Simulation summary

chalcopyrite copper aluminum selenide (CuAlSe2) was studied in DFT (r2SCAN), where its isochoric heat capacity (50 K) equals 30.4 J/(mol K), its isochoric heat capacity (100 K) equals 59.2 J/(mol K), its isochoric heat capacity (200 K) equals 83.6 J/(mol K), its isochoric heat capacity (298 K) equals 91.6 J/(mol K), its isochoric heat capacity (600 K) equals 97.6 J/(mol K) and its isochoric heat capacity (1000 K) equals 98.8 J/(mol K).

Within r2SCAN+rVV10, monoclinic C9H7NO4Zn (C2/c) is found to have an isochoric heat capacity (50 K) of 33 J/(mol K), an isochoric heat capacity (100 K) of 90 J/(mol K), an isochoric heat capacity (200 K) of 169 J/(mol K), an isochoric heat capacity (298 K) of 229 J/(mol K), an isochoric heat capacity (600 K) of 359 J/(mol K) and an isochoric heat capacity (1000 K) of 442 J/(mol K).

orthorhombic Rb2Te2 (Pbam) was studied in r2SCAN+rVV10, where its isochoric heat capacity (50 K) equals 68.4 J/(mol K), its isochoric heat capacity (100 K) equals 89.2 J/(mol K), its isochoric heat capacity (200 K) equals 96.8 J/(mol K), its isochoric heat capacity (298 K) equals 98.4 J/(mol K), its isochoric heat capacity (600 K) equals 99.6 J/(mol K) and its isochoric heat capacity (1000 K) equals 99.6 J/(mol K).

monoclinic K2NaBP2 (C2/m) was studied in r2SCAN+rVV10, where its isochoric heat capacity (50 K) equals 49.8 J/(mol K), its isochoric heat capacity (100 K) equals 91.2 J/(mol K), its isochoric heat capacity (200 K) equals 120.6 J/(mol K), its isochoric heat capacity (298 K) equals 131.4 J/(mol K), its isochoric heat capacity (600 K) equals 142.8 J/(mol K) and its isochoric heat capacity (1000 K) equals 147.0 J/(mol K).

monoclinic Rb4ThO4 (C2/m) was studied in DFT (r2SCAN), where its isochoric heat capacity (50 K) equals 76.5 J/(mol K), its isochoric heat capacity (100 K) equals 135.0 J/(mol K), its isochoric heat capacity (200 K) equals 188.1 J/(mol K), its isochoric heat capacity (298 K) equals 206.1 J/(mol K), its isochoric heat capacity (600 K) equals 219.6 J/(mol K) and its isochoric heat capacity (1000 K) equals 222.3 J/(mol K).

Within r2SCAN+U, monoclinic Ca2MnSbO6 (P2_1/m) is found to have an isochoric heat capacity (50 K) of 22 J/(mol K), an isochoric heat capacity (100 K) of 76 J/(mol K), an isochoric heat capacity (200 K) of 155 J/(mol K), an isochoric heat capacity (298 K) of 194 J/(mol K), an isochoric heat capacity (600 K) of 233 J/(mol K) and an isochoric heat capacity (1000 K) of 243 J/(mol K).

Within r2SCAN+rVV10, monoclinic Sc2SnTe4 (C2/m) is found to have an isochoric heat capacity (50 K) of 85.4 J/(mol K), an isochoric heat capacity (100 K) of 136.5 J/(mol K), an isochoric heat capacity (200 K) of 163.1 J/(mol K), an isochoric heat capacity (298 K) of 169.4 J/(mol K), an isochoric heat capacity (600 K) of 172.9 J/(mol K) and an isochoric heat capacity (1000 K) of 174.3 J/(mol K).

orthorhombic HgBeSe2 (Pna2_1) was studied in DFT (r2SCAN), where its isochoric heat capacity (50 K) equals 34.8 J/(mol K), its isochoric heat capacity (100 K) equals 58.8 J/(mol K), its isochoric heat capacity (200 K) equals 80.4 J/(mol K), its isochoric heat capacity (298 K) equals 89.2 J/(mol K), its isochoric heat capacity (600 K) equals 96.8 J/(mol K) and its isochoric heat capacity (1000 K) equals 98.8 J/(mol K).

MgTi2O5 (Cmc21) was studied in DFT (r2SCAN), where its isochoric heat capacity (50 K) equals 12.0 J/(mol K), its isochoric heat capacity (100 K) equals 48.0 J/(mol K), its isochoric heat capacity (200 K) equals 110.4 J/(mol K), its isochoric heat capacity (298 K) equals 145.6 J/(mol K), its isochoric heat capacity (600 K) equals 182.4 J/(mol K) and its isochoric heat capacity (1000 K) equals 192.8 J/(mol K). Experiment gives MgTi2O5 (Cmcm) a heat capacity of 146.86 J/(mol K) (298 K, low-temperature calorimetry).

211 MAX phase Ta2AlC was studied in DFT (r2SCAN), where its isochoric heat capacity (50 K) equals 15.6 J/(mol K), its isochoric heat capacity (100 K) equals 43.2 J/(mol K), its isochoric heat capacity (200 K) equals 68.4 J/(mol K), its isochoric heat capacity (298 K) equals 80.8 J/(mol K), its isochoric heat capacity (600 K) equals 93.6 J/(mol K) and its isochoric heat capacity (1000 K) equals 97.6 J/(mol K). Measurements on it find a heat capacity of 93.6 J/(mol K) (polycrystal, 298 K, experiment).

Cu2MgSiSe2S2 (C2) was studied in DFT (r2SCAN), where its isochoric heat capacity (50 K) equals 53.6 J/(mol K), its isochoric heat capacity (100 K) equals 107.2 J/(mol K), its isochoric heat capacity (200 K) equals 160.0 J/(mol K), its isochoric heat capacity (298 K) equals 179.2 J/(mol K), its isochoric heat capacity (600 K) equals 193.6 J/(mol K) and its isochoric heat capacity (1000 K) equals 197.6 J/(mol K).

Pb(OH)Cl (Pnma) was studied in DFT (r2SCAN), where its isochoric heat capacity (50 K) equals 32.0 J/(mol K), its isochoric heat capacity (100 K) equals 50.8 J/(mol K), its isochoric heat capacity (200 K) equals 69.2 J/(mol K), its isochoric heat capacity (298 K) equals 78.4 J/(mol K), its isochoric heat capacity (600 K) equals 87.6 J/(mol K) and its isochoric heat capacity (1000 K) equals 91.2 J/(mol K).

monoclinic KSnPS4 (P2_1/c) was studied in DFT (r2SCAN), where its isochoric heat capacity (50 K) equals 60.2 J/(mol K), its isochoric heat capacity (100 K) equals 102.2 J/(mol K), its isochoric heat capacity (200 K) equals 140.0 J/(mol K), its isochoric heat capacity (298 K) equals 155.4 J/(mol K), its isochoric heat capacity (600 K) equals 168.7 J/(mol K) and its isochoric heat capacity (1000 K) equals 172.2 J/(mol K).

Within DFT (r2SCAN), scheelite-type SrMoO4 (I41/a) is found to have an isochoric heat capacity (50 K) of 24.6 J/(mol K), an isochoric heat capacity (100 K) of 58.8 J/(mol K), an isochoric heat capacity (200 K) of 95.4 J/(mol K), an isochoric heat capacity (298 K) of 114.0 J/(mol K), an isochoric heat capacity (600 K) of 136.8 J/(mol K) and an isochoric heat capacity (1000 K) of 144.6 J/(mol K). As measured, SrMoO4 (I41/a) has a heat capacity of 116.2 J/(mol K) (300 K).

orthorhombic LiSrBi (Pnma) was studied in r2SCAN+rVV10, where its isochoric heat capacity (50 K) equals 32.7 J/(mol K), its isochoric heat capacity (100 K) equals 51.6 J/(mol K), its isochoric heat capacity (200 K) equals 66.0 J/(mol K), its isochoric heat capacity (298 K) equals 70.5 J/(mol K), its isochoric heat capacity (600 K) equals 73.8 J/(mol K) and its isochoric heat capacity (1000 K) equals 74.4 J/(mol K).

Within r2SCAN+rVV10, monoclinic K3CeY2Se6 (C2/m) is found to have an isochoric heat capacity (50 K) of 116 J/(mol K), an isochoric heat capacity (100 K) of 226 J/(mol K), an isochoric heat capacity (200 K) of 277 J/(mol K), an isochoric heat capacity (298 K) of 289 J/(mol K), an isochoric heat capacity (600 K) of 296 J/(mol K) and an isochoric heat capacity (1000 K) of 299 J/(mol K).

monoclinic LaTaN3 (Cm) was studied in DFT (r2SCAN), where its isochoric heat capacity (50 K) equals 19.0 J/(mol K), its isochoric heat capacity (100 K) equals 42.5 J/(mol K), its isochoric heat capacity (200 K) equals 75.5 J/(mol K), its isochoric heat capacity (298 K) equals 94.0 J/(mol K), its isochoric heat capacity (600 K) equals 115.0 J/(mol K) and its isochoric heat capacity (1000 K) equals 121.0 J/(mol K).

cubic Cu6MgO8 (Fm-3m) was studied in DFT (r2SCAN), where its isochoric heat capacity (50 K) equals 34 J/(mol K), its isochoric heat capacity (100 K) equals 106 J/(mol K), its isochoric heat capacity (200 K) equals 224 J/(mol K), its isochoric heat capacity (298 K) equals 286 J/(mol K), its isochoric heat capacity (600 K) equals 348 J/(mol K) and its isochoric heat capacity (1000 K) equals 364 J/(mol K).

Within DFT (r2SCAN), cubic Co21Ga2B6 (Fm-3m) is found to have an isochoric heat capacity (50 K) of 102 J/(mol K), an isochoric heat capacity (100 K) of 310 J/(mol K), an isochoric heat capacity (200 K) of 531 J/(mol K), an isochoric heat capacity (298 K) of 618 J/(mol K), an isochoric heat capacity (600 K) of 693 J/(mol K) and an isochoric heat capacity (1000 K) of 713 J/(mol K).

A15 trichromium silicide (Cr3Si) was studied in DFT (r2SCAN), where its isochoric heat capacity (50 K) equals 4.8 J/(mol K), its isochoric heat capacity (100 K) equals 31.6 J/(mol K), its isochoric heat capacity (200 K) equals 70.4 J/(mol K), its isochoric heat capacity (298 K) equals 84.8 J/(mol K), its isochoric heat capacity (600 K) equals 95.6 J/(mol K) and its isochoric heat capacity (1000 K) equals 98.4 J/(mol K). As measured, it has a heat capacity of 19.3 cal/(mol K) (298 K).

Within r2SCAN+rVV10, NiMnTeS (R3m) is found to have an isochoric heat capacity (50 K) of 30.0 J/(mol K), an isochoric heat capacity (100 K) of 60.8 J/(mol K), an isochoric heat capacity (200 K) of 85.6 J/(mol K), an isochoric heat capacity (298 K) of 92.8 J/(mol K), an isochoric heat capacity (600 K) of 98.0 J/(mol K) and an isochoric heat capacity (1000 K) of 99.2 J/(mol K).

orthorhombic Rb2PtSe2 (Immm) was studied in r2SCAN+rVV10, where its isochoric heat capacity (50 K) equals 62.5 J/(mol K), its isochoric heat capacity (100 K) equals 98.0 J/(mol K), its isochoric heat capacity (200 K) equals 116.5 J/(mol K), its isochoric heat capacity (298 K) equals 121.0 J/(mol K), its isochoric heat capacity (600 K) equals 123.5 J/(mol K) and its isochoric heat capacity (1000 K) equals 124.5 J/(mol K).

Within r2SCAN+U, Cr2ReO6 (P42/mnm) is found to have an isochoric heat capacity (50 K) of 10.8 J/(mol K), an isochoric heat capacity (100 K) of 45.0 J/(mol K), an isochoric heat capacity (200 K) of 115.2 J/(mol K), an isochoric heat capacity (298 K) of 157.5 J/(mol K), an isochoric heat capacity (600 K) of 203.4 J/(mol K) and an isochoric heat capacity (1000 K) of 216.0 J/(mol K).

monoclinic Sr2InF7 (P2_1/c) was studied in DFT (r2SCAN), where its isochoric heat capacity (50 K) equals 44 J/(mol K), its isochoric heat capacity (100 K) equals 115 J/(mol K), its isochoric heat capacity (200 K) equals 192 J/(mol K), its isochoric heat capacity (298 K) equals 219 J/(mol K), its isochoric heat capacity (600 K) equals 241 J/(mol K) and its isochoric heat capacity (1000 K) equals 246 J/(mol K).

trigonal BaCd2P2 (P-3m1) was studied in r2SCAN+rVV10, where its isochoric heat capacity (50 K) equals 48.5 J/(mol K), its isochoric heat capacity (100 K) equals 84.5 J/(mol K), its isochoric heat capacity (200 K) equals 110.5 J/(mol K), its isochoric heat capacity (298 K) equals 118.0 J/(mol K), its isochoric heat capacity (600 K) equals 123.0 J/(mol K) and its isochoric heat capacity (1000 K) equals 124.0 J/(mol K).

olivine-type sodium tetrachlorozincate (Na2ZnCl4) was studied in DFT (r2SCAN), where its isochoric heat capacity (50 K) equals 62.3 J/(mol K), its isochoric heat capacity (100 K) equals 117.6 J/(mol K), its isochoric heat capacity (200 K) equals 155.4 J/(mol K), its isochoric heat capacity (298 K) equals 165.2 J/(mol K), its isochoric heat capacity (600 K) equals 172.2 J/(mol K) and its isochoric heat capacity (1000 K) equals 173.6 J/(mol K).

Within r2SCAN+U, BaMnO3 (P63cm) is found to have an isochoric heat capacity (50 K) of 20.5 J/(mol K), an isochoric heat capacity (100 K) of 42.0 J/(mol K), an isochoric heat capacity (200 K) of 77.0 J/(mol K), an isochoric heat capacity (298 K) of 96.5 J/(mol K), an isochoric heat capacity (600 K) of 116.0 J/(mol K) and an isochoric heat capacity (1000 K) of 121.5 J/(mol K).

antipovite (Cu5O2(PO4)2) was studied in DFT (r2SCAN), where its isochoric heat capacity (50 K) equals 54 J/(mol K), its isochoric heat capacity (100 K) equals 131 J/(mol K), its isochoric heat capacity (200 K) equals 236 J/(mol K), its isochoric heat capacity (298 K) equals 298 J/(mol K), its isochoric heat capacity (600 K) equals 377 J/(mol K) and its isochoric heat capacity (1000 K) equals 405 J/(mol K).

Within DFT (r2SCAN), double perovskite LiSm2OsO6 is found to have an isochoric heat capacity (50 K) of 34 J/(mol K), an isochoric heat capacity (100 K) of 82 J/(mol K), an isochoric heat capacity (200 K) of 157 J/(mol K), an isochoric heat capacity (298 K) of 196 J/(mol K), an isochoric heat capacity (600 K) of 233 J/(mol K) and an isochoric heat capacity (1000 K) of 243 J/(mol K).

Within DFT (r2SCAN), triclinic NaLiB2N2H10 (P-1) is found to have an isochoric heat capacity (50 K) of 29 J/(mol K), an isochoric heat capacity (100 K) of 74 J/(mol K), an isochoric heat capacity (200 K) of 128 J/(mol K), an isochoric heat capacity (298 K) of 166 J/(mol K), an isochoric heat capacity (600 K) of 251 J/(mol K) and an isochoric heat capacity (1000 K) of 310 J/(mol K).

Within DFT (r2SCAN), orthorhombic AgHf2TeO8 (Cmmm) is found to have an isochoric heat capacity (50 K) of 38 J/(mol K), an isochoric heat capacity (100 K) of 98 J/(mol K), an isochoric heat capacity (200 K) of 182 J/(mol K), an isochoric heat capacity (298 K) of 228 J/(mol K), an isochoric heat capacity (600 K) of 277 J/(mol K) and an isochoric heat capacity (1000 K) of 290 J/(mol K).

rhombohedral Sr3ScIrO6 (R-3c) was studied in DFT (r2SCAN), where its isochoric heat capacity (50 K) equals 36 J/(mol K), its isochoric heat capacity (100 K) equals 103 J/(mol K), its isochoric heat capacity (200 K) equals 186 J/(mol K), its isochoric heat capacity (298 K) equals 224 J/(mol K), its isochoric heat capacity (600 K) equals 260 J/(mol K) and its isochoric heat capacity (1000 K) equals 268 J/(mol K).